Simulation summary

formula & space group & theory & estimated ΔE_Stokes(Ce³⁺) [eV] & estimated bandwidth of each component of the Ce³⁺ emission doublet at 300 K [meV] \\
\hline
orthorhombic Sr2BN2F & Pnma, orthorhombic & an estimate of Ce³⁺'s light (PBEsol ΔSCF and a learned potential's force constants) & 0.53 & 295 \\
NaLi2SrCaPN4 & P21 & an estimate of Ce³⁺'s light (r2SCAN+U ΔSCF and a learned potential's force constants) & 0.39 & 260 \\
monoclinic Y(SeO3)F & P21/c, monoclinic & an estimate of Ce³⁺'s light (r2SCAN+U ΔSCF and a learned potential's force constants) & 0.35 & 248 \\